First-principles data

the RPA on formation and cohesion (on r²SCAN's orbitals) predicts that Sr2Te3 (P-1, #2) has an atomisation energy per atom within the random phase approximation (RPA) of 3.44 eV/atom and a formation energy from exact exchange plus RPA correlation (EXX+RPA) of -1.49 eV/atom.
the RPA on formation and cohesion (on r²SCAN's orbitals) predicts that beta-Na2S2 (P63/mmc) has an atomisation energy per atom within the random phase approximation (RPA) of 2.95 eV/atom and a formation energy from exact exchange plus RPA correlation (EXX+RPA) of -1.08 eV/atom. Measurements on Na2S2 (P63/mmc) find a formation enthalpy of -398 kJ/mol (powder, 298.15 K, experimental value quoted from the National Bureau of Standards tables).